Simulation summary

* Sc₃Se₃S in Pm3̄m: r2SCAN+rVV10 volume 21.4 Å³ per atom
* B2 RuAl: BLYP isotropic shear modulus 88.8 GPa, isotropic Young's modulus 230 GPa, isotropic Poisson's ratio 0.292, elastic constant C11 286 GPa, elastic constant C12 133 GPa, elastic constant C13 133 GPa; vs lab value: shear modulus = 106 GPa (polycrystal, experimental column of Table 8), Young's modulus = 267 GPa, Poisson's ratio = 0.28 (polycrystal, experimental column of Table 8)